Computed values

According to PBEsol, harmonic, at constant volume, TlAgCdSe2 (I-4m2) has a harmonic lattice specific heat at 298 K computed with the PBEsol functional of 122.5 J/(mol K).
According to PBEsol, quasi-harmonic to first order, at constant pressure, Li10Ca2O7 (P-3m1) has a Cp at 300 K (PBEsol) of 365 J/(mol K).
At the PBEsol level, caesium silver antimony chloride double perovskite (Cs2AgSbCl6) shows a lowest zone-centre optic mode frequency (negative when imaginary) of 18.56 cm^-1, a one-third of the trace of the high-frequency dielectric tensor of 4.845, a mean coefficient of linear thermal expansion at T = 300 K of 27.91 ppm/K, a mean Gruneisen parameter ⟨γ⟩ (300 K) of 1.899, a Cp at 300 K of 254.5 J/(mol K) and an entropy at 298.15 K of 491.0 J/(mol K).
At the PBEsol level, tungsten monoboride (WB) (P-6m2) shows a lowest zone-centre optic mode frequency (negative when imaginary) of 432.5 cm^-1, a mean coefficient of linear thermal expansion at T = 300 K of 5.423 ppm/K, a mean Gruneisen parameter ⟨γ⟩ (300 K) of 1.658, a Cp at 300 K of 41.10 J/(mol K) and an entropy at 298.15 K of 49.68 J/(mol K). Experiment gives WB (I41/amd) a linear thermal expansion coefficient of 6.9 10⁻⁶/K (ceramic) and a heat capacity of 33.52 J/(mol K) (298.16 K). Experiment gives WB (tetragonal, I41/amd) a standard entropy of 33.1 J/(mol K) (298 K).
According to PBEsol, quasi-harmonic to first order, at constant pressure, La(CN2)F (Cmcm) has a Cp at 300 K (PBEsol) of 94.0 J/(mol K).
According to a learned potential, harmonic, at constant volume, on a structure that the potential relaxed and DFT didn't, NaBa3Nd2Zn12 (Imm2) has a harmonic phonon heat capacity at 298 K calculated with a machine-learned potential of 439 J/(mol K).
At the PBEsol level, rutile germanium oxide (GeO2) (at 4 GPa) shows an entropy at 298.15 K of 41.91 J/(mol K). In the lab, GeO2 (tetragonal, P42/mnm) at ambient pressure shows a standard entropy of 9.5 cal/(mol K) (298 K).
According to PET-OMAD-S (machine-learned potential), ScAg2Al (Fm-3m) has a lowest zone-centre optic mode frequency (negative when imaginary) of 97.51 cm^-1, a mean coefficient of linear thermal expansion at T = 300 K of 16.91 ppm/K, a mean Gruneisen parameter ⟨γ⟩ (300 K) of 2.159, a Cp at 300 K of 97.76 J/(mol K) and an entropy at 298.15 K of 150.36 J/(mol K).
According to PBEsol, quasi-harmonic to first order, at constant pressure, with the electrons' part, if any, Cu3Si5P8 (Pmm2) has a Cp at 300 K (PBEsol) of 334 J/(mol K).
According to PBEsol, lead difluoride (PbF2) (Fm-3m) has a mean coefficient of linear thermal expansion at T = 300 K of 25.44 ppm/K, a mean Gruneisen parameter ⟨γ⟩ (300 K) of 2.573, a Cp at 300 K of 75.00 J/(mol K) and an entropy at 298.15 K of 110.52 J/(mol K). In the lab, it shows a linear thermal expansion coefficient of 25.4 10⁻⁶/K (295 K, X-ray diffraction), a Grüneisen parameter of 2.08 (fluorite, thermal expansion data), a heat capacity of 17.75 cal/(mol K) (β, 298 K) and a standard entropy of 27.35 cal/(mol K) (β, 298 K).
According to PBEsol, ordered AlAs0.5P0.5 (R-3m) has an entropy at 298.15 K of 59.06 J/(mol K).
According to PET-OMAD-S (machine-learned potential), ZnIn2Se4 (I-4) has a mean coefficient of linear thermal expansion at T = 300 K of 6.793 ppm/K, a mean Gruneisen parameter ⟨γ⟩ (300 K) of 0.450, a Cp at 300 K of 167.72 J/(mol K) and an entropy at 298.15 K of 281.19 J/(mol K).
According to PBEsol, harmonic, KLaO2 (R-3m) has a top-to-bottom frequency ratio of the lowest-lying gap in the PBEsol phonon spectrum (1 when there is no gap) of 1, a phonon zero-point energy (ZPE) with the PBEsol functional of 39.6 meV/atom and a S_vib (298 K, PBEsol) of 116.8 J/(mol K).
At the PBEsol+DMFT at 600 K with a fixed double counting, paramagnetic level, TlNi2S2 (I4/mmm) (double counting: fixed, kelvin: 600) shows a computed paramagnetic-phase band gap from dynamical mean-field theory of 0.0 eV, a DMFT quasiparticle mass enhancement m*/mb of 1.6, a DMFT electronic specific heat coefficient per formula unit of 16.2 mJ/(mol K²), a largest long-lived local moment of the paramagnet along a single axis from dynamical mean-field theory of 0.2 μ_B and a highest DMFT-calculated instantaneous local moment along the quantization axis of 1.07 μ_B. Measurements on TlNi2S2 (I4/mmm) find a band gap of 0 eV (a metal, no gap) and a Sommerfeld coefficient of 30.55 mJ/(mol K²) (below 6 K, from the heat capacity, on a single crystal).
According to PBEsol, TaMoC2 (P-3m1) has an entropy at 298.15 K of 80.32 J/(mol K).
According to PET-OMAD-S (machine-learned potential), ordered CdSe0.25Te0.75 (P-4m2) has a lowest zone-centre optic mode frequency (negative when imaginary) of 31.95 cm^-1, a mean coefficient of linear thermal expansion at T = 300 K of 7.244 ppm/K, a mean Gruneisen parameter ⟨γ⟩ (300 K) of 0.741, a Cp at 300 K of 48.82 J/(mol K) and an entropy at 298.15 K of 93.18 J/(mol K).
According to PBEsol+DMFT at 600 K with a fixed double counting, paramagnetic, YFe2Ge2 (I4/mmm) (double counting: fixed, kelvin: 600) has a computed paramagnetic-phase band gap from dynamical mean-field theory of 0.0 eV, a DMFT quasiparticle mass enhancement m*/mb of 3.4, a DMFT electronic specific heat coefficient per formula unit of 57.8 mJ/(mol K²), a DMFT local moment m_loc on long timescales of 1.6 μ_B and a DMFT local moment μ_loc (instantaneous) of 2.24 μ_B. When YFe2Ge2 (ThCr2Si2 type, I4/mmm) is measured, the band gap is 0 eV (a metal, no gap) and the Sommerfeld coefficient is 100 mJ/(mol K²) (heat capacity).
According to PBEsol, HfSnSe4 (I-4) has a lowest zone-centre optic mode frequency (negative when imaginary) of 39.92 cm^-1, a mean coefficient of linear thermal expansion at T = 300 K of 17.53 ppm/K, a mean Gruneisen parameter ⟨γ⟩ (300 K) of 0.490, a Cp at 300 K of 144.48 J/(mol K) and an entropy at 298.15 K of 271.56 J/(mol K).
At the PET-OMAD-S (machine-learned potential) level, ScAg2 (I4/mmm) shows a lowest zone-centre optic mode frequency (negative when imaginary) of 129.3 cm^-1, a mean coefficient of linear thermal expansion at T = 300 K of 13.48 ppm/K, a linear thermal expansion coefficient perpendicular to the c axis at 300 K of 12.12 ppm/K, a linear thermal expansion coefficient parallel to the c axis at 300 K of 16.20 ppm/K, a mean Gruneisen parameter ⟨γ⟩ (300 K) of 1.794 and a Cp at 300 K of 73.26 J/(mol K).
At the r2SCAN+rVV10, harmonic, at constant volume level, Rb2K2CdP2 (R-3m) shows a harmonic heat capacity CV at 298 K (r2SCAN) of 168.7 J/(mol K).
According to a learned potential, harmonic, at constant volume, on a structure that the potential relaxed and DFT didn't, LaPt2AuIn4 (P4/mmm) (element: La) has a harmonic phonon heat capacity at 298 K calculated with a machine-learned potential of 194.4 J/(mol K).
According to PBEsol, NbW (Pm-3m) has a mean coefficient of linear thermal expansion at T = 300 K of 5.345 ppm/K, a mean Gruneisen parameter ⟨γ⟩ (300 K) of 1.678, a Cp at 300 K of 48.02 J/(mol K) and an entropy at 298.15 K of 63.02 J/(mol K).
According to PBEsol, matlockite-type BaFCl (P4/nmm) has an entropy at 298.15 K of 106.92 J/(mol K).
At the r2SCAN, quasi-harmonic to first order, at constant pressure, with the electrons' part, if any level, PrNi5 (P6/mmm) shows a r2SCAN-calculated heat capacity Cp at 300 K of 146.4 J/(mol K). As measured, PrNi5 (P6/mmm) has a heat capacity of 161.2 J/(mol K) (298.15 K, calorimetry).
At the PBEsol level, NbC (P-6m2) shows an entropy at 298.15 K of 38.94 J/(mol K). Measurements on NbC (Fm-3m) find a standard entropy of 8.9 cal/(mol K) (298 K).
At the PBEsol level, MgSiS3 (R-3) shows a lowest zone-centre optic mode frequency (negative when imaginary) of 151.2 cm^-1, a one-third of the trace of the high-frequency dielectric tensor of 7.397, a mean coefficient of linear thermal expansion at T = 300 K of 9.820 ppm/K, a mean Gruneisen parameter ⟨γ⟩ (300 K) of 1.232, a Cp at 300 K of 108.50 J/(mol K) and an entropy at 298.15 K of 111.65 J/(mol K).
According to PET-OMAD-S (machine-learned potential), aurostibite (gold diantimonide) (AuSb2) has a lowest zone-centre optic mode frequency (negative when imaginary) of 45.46 cm^-1, a mean coefficient of linear thermal expansion at T = 300 K of 10.35 ppm/K, a mean Gruneisen parameter ⟨γ⟩ (300 K) of 1.553, a Cp at 300 K of 74.01 J/(mol K) and an entropy at 298.15 K of 134.19 J/(mol K). In the lab, AuSb2 (Pa-3) shows a heat capacity of 18.5 cal/(mol K) (298 K) and a standard entropy of 119.2 J/(mol K) (298 K).
At the PET-OMAD-S (machine-learned potential) level, xenotime-type lutetium orthophosphate (LuPO4) shows a lowest zone-centre optic mode frequency (negative when imaginary) of 95.53 cm^-1, a mean coefficient of linear thermal expansion at T = 300 K of -1.236 ppm/K, a linear thermal expansion coefficient perpendicular to the c axis at 300 K of -0.477 ppm/K, a linear thermal expansion coefficient parallel to the c axis at 300 K of -2.756 ppm/K, a mean Gruneisen parameter ⟨γ⟩ (300 K) of -0.163 and a Cp at 300 K of 103.98 J/(mol K). As measured, it has a linear thermal expansion coefficient of 6.2 10⁻⁶/K (zircon, 293 to 1273 K, dilatometer), a linear thermal expansion coefficient of 6 10⁻⁶/K (in the basal plane, 298 to 1273 K, high-temperature powder XRD), a linear thermal expansion coefficient of 7.2 10⁻⁶/K (along c, 298 to 1273 K, high-temperature powder XRD) and a heat capacity of 99.72 J/(mol K) (298.15 K, fit to adiabatic and drop calorimetry).
According to PBEsol, M'-yttrium orthotantalate (YTaO4) (P2/c) has a lowest zone-centre optic mode frequency (negative when imaginary) of 119.7 cm^-1, a mean coefficient of linear thermal expansion at T = 300 K of 7.639 ppm/K, a mean Gruneisen parameter ⟨γ⟩ (300 K) of 1.329, a Cp at 300 K of 114.96 J/(mol K) and an entropy at 298.15 K of 114.12 J/(mol K). As measured, it has a standard entropy of 115.6 J/(mol K) (M' monoclinic, powder, 298 K, cryogenic heat capacity measurements). As measured, YTaO4 (C2/c) has a linear thermal expansion coefficient of 10 10⁻⁶/K (polycrystal, 298 to 1673 K, push-rod dilatometry).
At the PBE level, rock salt lead(II) telluride (PbTe) (Fm-3m) shows a mean coefficient of linear thermal expansion at T = 300 K of 25.66 ppm/K, a mean Gruneisen parameter ⟨γ⟩ (300 K) of 2.598, a Cp at 300 K of 52.42 J/(mol K) and an entropy at 298.15 K of 113.66 J/(mol K). As measured, PbTe (Fm-3m) has a linear thermal expansion coefficient of 19.8 10⁻⁶/K (298 K), a Grüneisen parameter of 2.03 (rocksalt, temperature-independent value, diffraction), a heat capacity of 50.5 J/(mol K) (298 K) and a standard entropy of 110 J/(mol K) (298 K).
At the PBEsol, harmonic, at constant volume level, ordered Sr0.5Ca2.5P2 (P-3m1) (element: Sr) shows a harmonic lattice specific heat at 298 K computed with the PBEsol functional of 116.0 J/(mol K).
According to PBEsol, beta-cadmium indium selenide (CdIn2Se4) (I-4) has a mean coefficient of linear thermal expansion at T = 300 K of 9.329 ppm/K, a mean Gruneisen parameter ⟨γ⟩ (300 K) of 0.579, a Cp at 300 K of 168.70 J/(mol K) and an entropy at 298.15 K of 291.90 J/(mol K).